First-principles data

When Bi2SnS5 [P21/m, #11] is calculated with r2SCAN, the calculated energy band gap is 1.31 eV.
We ran HSE06 on NpO2I [P21/m, #11] and found that its calculated energy band gap is 1.27 eV.
When CaLa4Bi5 [Immm, #71] is calculated with r²SCAN+rVV10, the calculated energy band gap is 0.00 eV.
When MgGa2Se4 (defect chalcopyrite-like, tetragonal, I-4) is measured, the band gap is 2.96 eV (powder, 300 K, UV-Vis-NIR diffuse reflectance). We ran HSEsol on magnesium gallium selenide [P-42m, #111] and found that its calculated energy band gap is 2.12 eV.
We ran HSE06 on K2SeI4 [I4/mmm, #139] and found that its calculated energy band gap is 2.45 eV.
When C14H16MnN2O6 [P21/c, #14] is calculated with HSE06, the calculated energy band gap is 3.29 eV.
When Fr4HfS4 [I-42m, #121] is calculated with HSE06, the calculated energy band gap is 3.59 eV.
We ran HSE06 on SnAl2C [R-3m, #166] and found that its calculated energy band gap is 0.00 eV.
When ZrTe4 [P4/mcc, #124] is calculated with HSE06, the calculated energy band gap is 0.00 eV.
We ran HSE06 on C12H10CuN2O8 [P-1, #2] and found that its calculated energy band gap is 2.96 eV.
When Mg2Pb2SnS5 [R3m] (at 4 GPa) is calculated with r²SCANh, the calculated energy band gap is 0.63 eV.
When Ca3Ga2Cl8 [C2/m, #12] is calculated with r²SCAN+rVV10, the calculated energy band gap is 4.39 eV.
In the lab, La3NbO7 (phase not stated) shows a band gap of 3.9 eV (powder). When La3NbO7 [Cmcm, #63] is calculated with GW (G0W0 from r²SCAN), the calculated energy band gap is 4.86 eV.
We ran optPBE-vdW on GaAl2BP4 [P3m1, #156] ((0001) biaxial strain, ε = +1%) and found that its calculated energy band gap is 0.70 eV.
We ran HSE06 on Mg30NiFeO32 [P4/mmm, #123] and found that its calculated energy band gap is 3.63 eV.
We ran r2SCAN on BaNiCuSi [P-3m1] and found that its calculated energy band gap is 0.00 eV.
Experiment gives unstrained AgNCO (Cmcm) an optical gap of 4.0 eV (optical). We ran HSE06+D3 on AgNCO [Cmcm, #63] ((010) plane strained biaxially by +1.6%, remaining dimensions unchanged) (remark: doubtful: it relaxed to a cell whose proportions differ from the given one's by over 8%) and found that its calculated energy band gap is 3.56 eV.
When Ni5PdTe8 [F-43m, #216] is calculated with HSE06, the calculated energy band gap is 0.00 eV.
When PtTeS [P3m1, #156] is calculated with rev-vdW-DF2, the calculated energy band gap is 0.00 eV.
When MoNiPt [Imm2, #44] is calculated with r2SCAN, the calculated energy band gap is 0.00 eV.
We ran HSE06 on CsK2AgO [P4/mmm, #123] and found that its calculated energy band gap is 0.89 eV.
When CaVB4(11-20) surface [P6/mmm, #191] (d_slab = 9.1 Å) is calculated with HSE06, the calculated energy band gap is 0.00 eV.
When InSiSe3 [C2/m] is calculated with r²SCAN+rVV10, the calculated energy band gap is 0.92 eV.
We ran mBEEF on BaLaAu2As2 [P-3m1] and found that its calculated energy band gap is 0.00 eV.
When MgZn5S4Se2 [P3m1, #156] (constrained to the CdZn5S4Se2 lattice) is calculated with HSE12+SOC, the calculated energy band gap is 2.91 eV.
When Ba4MgSi2N6 [Fddd, #70] is calculated with HSE06, the calculated energy band gap is 2.57 eV.
When C4H8O2 [P-1, #2] is calculated with HSE06, the calculated energy band gap is 7.02 eV.
We ran WC on NaRhCl6 [R-3, #148] and found that its calculated energy band gap is 0.00 eV.
We ran HSE06 on TlHgV2Br8 [P1] and found that its calculated energy band gap is 0.76 eV.
When SrYScTe4 [Pnma, #62] is calculated with HSE06, the calculated energy band gap is 1.23 eV.
When C13H12N4O [P-1, #2] is calculated with r²SCAN+rVV10, the calculated energy band gap is 2.75 eV.
We ran HSE06 on La3Cd2As6 [C2/m, #12] and found that its calculated energy band gap is 0.00 eV.